DFT results

| Compound | Space group | Functional | Result | experiment |
|---|---|---|---|---|
| thorium ditelluride (ThTe2) | No. 164 | r2SCAN+D4 | G 11 GPa; Young's modulus 27 GPa | - |
| Ni5Zn2Ge | No. 139 | r2SCAN | G 72 GPa; Young's modulus 192 GPa | - |
| CaReB4 | No. 65 | r2SCAN | G 189 GPa; Young's modulus 436 GPa | - |
| Ti2VSn | No. 123 | r2SCAN | G 60.8 GPa; Young's modulus 154 GPa; Poisson's ratio 0.27; ρ 6.38 g cm⁻³; bulk modulus (K) 111 GPa; A_U 0.65 | - |
| magnesium orthosilicate (Mg2SiO4) | No. 122 | r2SCAN | G 40.3 GPa; Young's modulus 98.7 GPa; Poisson's ratio 0.22; ρ 3.02 g cm⁻³; bulk modulus (K) 54.4 GPa; A_U 1.3 | Mg2SiO4 (Pnma): Young's modulus 198 GPa (296 K, from the bulk modulus and Poisson's ratio measured by Chung); Mg2SiO4 (forsterite, Pnma): shear modulus 81 GPa, density 3.2 g/cm³ (specific gravity), bulk modulus 128.2 GPa (adiabatic); Mg2SiO4 (orthorhombic, Pnma): Poisson's ratio 0.239 (polycrystal, 293 K, isotropic average from single-crystal data) |
| rhombohedral BiAlO3 | R3c | r2SCAN | G 71.8 GPa; Young's modulus 183 GPa; Poisson's ratio 0.27; ρ 8.47 g cm⁻³; bulk modulus (K) 130 GPa; A_U 2.8 | density 8.201 g/cm³ (perovskite, from unit-cell volume) |
| Cr6Re7 | No. 166 | r2SCAN | G 130 GPa; Young's modulus 346 GPa | - |
| Ca2CrF6 | No. 14 | r2SCAN+U | G 13.9 GPa; Young's modulus 37.2 GPa; Poisson's ratio 0.34; ρ 2.79 g cm⁻³; bulk modulus (K) 37.1 GPa; A_U 3.0 | - |
| CaHf15C8N8 | No. 6 | LDA | G 204 GPa; Young's modulus 488 GPa | - |
| C8H32N4O16P4 | No. 2 | r2SCAN+rVV10 | G 7.7 GPa; Young's modulus 20.2 GPa; Poisson's ratio 0.31; ρ 1.73 g cm⁻³; bulk modulus (K) 15.0 GPa; A_U 2.1 | - |
| Li2VO2(PO4) | Pna21 | r2SCAN | G 44.5 GPa; Young's modulus 110 GPa; Poisson's ratio 0.23; ρ 3.14 g cm⁻³; bulk modulus (K) 67.5 GPa; A_U 0.30 | - |
| Ca3MgPt3 | No. 63 | r2SCAN | G 30.0 GPa; Young's modulus 78.9 GPa; Poisson's ratio 0.32; ρ 7.72 g cm⁻³; bulk modulus (K) 71.6 GPa; A_U 0.17 | - |
| FePd6 | No. 12 | r2SCAN | G 61 GPa; Young's modulus 165 GPa | - |
| monoclinic nickel diphosphide | - | r2SCAN | G 76.2 GPa; Young's modulus 189 GPa; Poisson's ratio 0.24; ρ 4.55 g cm⁻³; bulk modulus (K) 101 GPa; A_U 3.2 | density 4.576 g/cm³ (x-ray) |
| CaPt3B | No. 187 | r2SCAN | G 65.6 GPa; Young's modulus 175 GPa; Poisson's ratio 0.34; ρ 13.7 g cm⁻³; bulk modulus (K) 177 GPa; A_U 3.0 | - |
| Sc4CoPd2Zn | No. 166 | r2SCAN | G 42.0 GPa; Young's modulus 111 GPa; Poisson's ratio 0.32; ρ 6.12 g cm⁻³; bulk modulus (K) 105 GPa; A_U 0.06 | - |